Measured properties

compound, source, unit-cell volume [Å³]
"Bi2TeSe2 (R-3m, hexagonal axes, 15 atoms per cell, diffraction)", measured, 441.5
"Co2MnSi (L2_1, Fm-3m, Z = 4)", measured, 181.3
"Bi2Sr2CaCu2O8 (2212 tetragonal, I4/mmm, 30 atoms per cell, oxygen content 8+delta)", measured, 445.8
"FeRh (CsCl type, Pm-3m, Z = 1, furnace cooled from 1000 C)", measured, 26.62
"PrAs (NaCl structure, Fm-3m, 8 atoms per cell)", measured, 219
"In6WO12 (R-3, hexagonal axes, 57 atoms per cell)", measured, 698.8
"FeSe (P4/nmm, Z = 2, diffraction)", measured, 78.22
"TaSi2 (P6222, Z = 3)", measured, 130.2
"LiCaAlF6 (P-31c, Z = 2)", measured, 209.4
"TiSnPt (F-43m, Z = 4, diffraction)", measured, 233.7
"NbH2 (Fm-3m, Z = 4, 300 K, experimental value quoted in a review table)", measured, 92.96
"HfCoSn (P-62c, Z = 6, single crystal, single-crystal X-ray diffraction)", measured, 310.6
"Ce2(Zn2Ge)3 (P-62m, 11 atoms per cell, single crystal, single-crystal X-ray diffraction)", measured, 210.1
"C4H3ClCuN2 (P21/c, 44 atoms per cell, 296 K, diffraction)", measured, 526.3
"KClO3 (P21/m, 10 atoms per cell, diffraction)", measured, 170.5
"Cr3Ge (Pm-3n, 8 atoms per cell, X-ray powder diffraction)", measured, 99.27
"RbAlO2 (Fd-3m, 32 atoms per cell, diffraction)", measured, 494.9
"CoO(OH) (heterogenite-2H, P63/mmc, 8 atoms per cell)", measured, 61.9
"NbF4 (I4/mmm, Z = 2, powder X-ray diffraction)", measured, 135.9
"CoGa2O4 (spinel, Fd-3m, 56 atoms per cell, single crystal)", measured, 577.2
"CrO2 (tetragonal, P42/mnm, Z = 2)", measured, 56.59
"Mn6Ni16Si7 (Mg6Cu16Si7-type cubic G-phase, Fm-3m, 116 atoms per cell, 298 K, neutron powder diffraction)", measured, 1386
"InCuSe2 (I-42d, Z = 4, diffraction)", measured, 388.7
"CdH9C4N3O6 (R-3c, hexagonal axes, Z = 6, 150 K, diffraction)", measured, 1424
"Co2FeGe (Fm-3m, Z = 4)", measured, 189.4
"NaGaO2 (Pna21, Z = 4, diffraction)", measured, 209.9
"TlBr (Pm-3m, Z = 1, 298 K)", measured, 63.32
"Cs2Hg6S7 (tetragonal, P42nm, 30 atoms per cell, 215 K)", measured, 828.5
"BaEr2Te4 (Pnma, Z = 4, single crystal, 153 K, single-crystal X-ray diffraction)", measured, 964.2
"CrH6SO7 (Cc, Z = 4, diffraction)", measured, 560.3
"AlRu (Pm-3m, 2 atoms per cell, quoted from Fleischer et al.)", measured, 26.78
"CdYb2S4 (spinel, Fd-3m, Z = 8)", measured, 1356